{"formula": "CsBaPuCl6", "sg": "P-31c", "xc": "r2SCAN+rVV10 shifted to the HSE06 gap", "onset of direct absorption at 1 per μm [eV]": 6.06, "calculated onset above band gap [eV]": 2.35, "onset of direct absorption at 10 per μm [eV]": 6.33, "direct absorption at 589 nm [per μm]": 0.00, "efficiency of an ideal solar cell 0.5 μm thick by direct absorption [%]": 0.0}
{"formula": "Cd4Al6O12Te", "sg": "I-43m", "xc": "DFT (r2SCAN)", "rms displacement along one axis at 0 K (Cd) [Å]": 0.041, "rms displacement along one axis at 0 K (Al) [Å]": 0.044, "rms displacement along one axis at 0 K (O) [Å]": 0.058, "rms displacement along one axis at 0 K (Te) [Å]": 0.039}
{"formula": "Hf3SiO8", "sg": "I-42m", "xc": "r2SCAN with the gap of HSE06, with independent particles", "film's extinction coefficient k at 193 nm": 0.01, "film's refractive index n at 193 nm": 2.50}
{"formula": "(010)-oriented Na3HoCl6 surface", "sg": "P21/c", "case": "7.2 Å film", "xc": "HLE17", "largest spin moment on one atom [μB]": 3.648}
{"formula": "Cu2AuSiSe4", "sg": "I-42m", "xc": "DFT (r2SCAN)", "states at Fermi level with spin-orbit coupling [per eV per atom]": 0.77}
{"formula": "ScGa5N6", "sg": "Cm", "xc": "r2SCAN+D3(BJ)-ATM", "remark": "doubtful: it includes the strain energy of another functional's geometry", "energy of mixing from GaN and ScN in the F-43m structure [meV/atom]": 38.38}
{"formula": "K2(OH)Br", "sg": "P21/m", "case": "hydrogen vacancy defect (Vac_{H})", "xc": "r2SCAN with HSE06 band edges", "remark": "further charges may be stable", "transition level above valence band (0/-1) [eV]": 3.45, "transition level below conduction band (0/-1) [eV]": 1.73}
{"formula": "RuB", "sg": "I41md", "xc": "PBEsol+DMFT", "calculated band gap [eV]": 0.00}
{"formula": "NdNi4Cd", "sg": "F-43m", "xc": "DFT (r2SCAN)", "states at the Fermi level [per eV per atom]": 0.46}
{"formula": "LaTiCu2Ni2", "sg": "P-3m1", "xc": "PET-OMat-S (machine-learned potential)", "lowest optical phonon at the zone centre (negative if imaginary) [cm⁻¹]": 57.83}
{"formula": "Tl2Cd3Cl8", "sg": "C2/m", "xc": "r2SCAN+rVV10", "energy of formation [eV per atom]": -1.35}
{"formula": "germanium-arsenic-tellurium-selenium glass (24 at.% Ge, 41 at.% As, 27 at.% Te and 8 at.% Se)", "xc": "r2SCAN+rVV10", "remark": "a learned potential made the glass", "density [g/cm³]": 5.02}
{"formula": "Sr2MgBi2", "sg": "Cmc21", "xc": "r2SCAN+rVV10 and r2SCAN", "largest longitudinal e [C/m²]": 0.62, "largest longitudinal d [pC/N]": 36.3, "largest shear d [pC/N]": 45.9, "size of hydrostatic d [pC/N]": 12.2, "largest longitudinal g [mV m/N]": 207, "largest thickness coupling k2 [%]": 7.9}
{"formula": "CsNa8B21O36", "sg": "I-4", "case": "sodium-site gadolinium (Gd_{Na}), site 8g at 0.17 0.21 0.26", "xc": "r2SCAN with HSE06 band edges", "remark": "further charges may be stable", "zero phonon line (hole capture at charge +1) [eV]": 5.13, "relaxation energy (hole capture at charge +1) [eV]": 1.11, "mean phonon energy (hole capture at charge +1) [meV]": 73, "classical barrier to nonradiative capture (hole capture at charge +1) [eV]": 3.64, "emission peak if radiative (hole capture at charge +1) [eV]": 4.02, "emission width at 300 K (hole capture at charge +1) [eV]": 0.71}
{"formula": "(010)-oriented PtPdIn surface", "sg": "C2/m", "case": "4.1 Å film", "xc": "hybrid DFT (HSE06)", "calculated band gap [eV]": 0.00}
{"formula": "WOBr2I2", "sg": "C2/m", "case": "bromine-site sulfur (S_{Br}), 10% S", "xc": "r2SCAN+rVV10", "lattice constant a [Å]": 13.26, "lattice constant b [Å]": 3.752, "lattice constant c [Å]": 9.141, "mean distance from the doped site to its nearest neighbour [Å]": 2.135, "change in volume per atom [%]": 0.132}
{"formula": "BaFe2Al9", "sg": "P6/mmm", "case": "Mn substituting for Fe, 16.7% Mn", "xc": "PBEsol+DMFT", "largest lasting moment of a d shell in the paramagnet [μB]": 1.151, "largest instantaneous moment of a d shell [μB]": 2.101}
{"formula": "α-ThC2", "experimental value": "volume 14.69 Å³/atom (diffraction)", "xc": "DFT (LDA)", "volume [Å³ per atom]": 14.8}
{"formula": "CrCoNiGa", "sg": "F-43m", "xc": "DFT (r2SCAN)", "wavelength (dip in reflectance) [nm]": 410, "reflectance (dip in reflectance) [%]": 42}
{"formula": "LaPd7O12", "sg": "Im-3", "xc": "DFT (r2SCAN)", "field gradient Vzz (La) [×10²¹ V/m²]": 0.00, "field gradient Vzz (O) [×10²¹ V/m²]": -14.4, "field gradient's asymmetry (O)": 0.68, "quadrupole coupling size (O) [MHz]": 8.89, "highest NQR line (O) [MHz]": 2.48}
{"formula": "SC16 GaAs", "xc": "BEEF-vdW", "lowest optical phonon at the zone centre (negative if imaginary) [cm⁻¹]": 71.27}
{"formula": "Na2ZnO2", "sg": "Ibam", "xc": "DFT (r2SCAN)", "lowest optical phonon at the zone centre (negative if imaginary) [cm⁻¹]": -77.72, "mean electronic relative permittivity": 3.212, "long-wavelength refractive index (mean over directions)": 1.792}
{"formula": "Pt2CuGa", "sg": "P4/mmm", "xc": "DFT (r2SCAN)", "shear modulus [GPa]": 78.0, "Young's modulus [GPa]": 208, "Poisson ratio": 0.34, "density [g/cm³]": 15.6, "hydrostatic bulk modulus [GPa]": 212, "universal anisotropy index": 0.40}
{"formula": "C14H17NO2", "sg": "P21", "xc": "r2SCAN+rVV10 shifted to the HSE06 gap", "refractive index at 589 nm (along b)": 1.61, "refractive index at 589 nm (perpendicular to the bc plane)": 1.77, "refractive index at 589 nm (along c)": 1.82}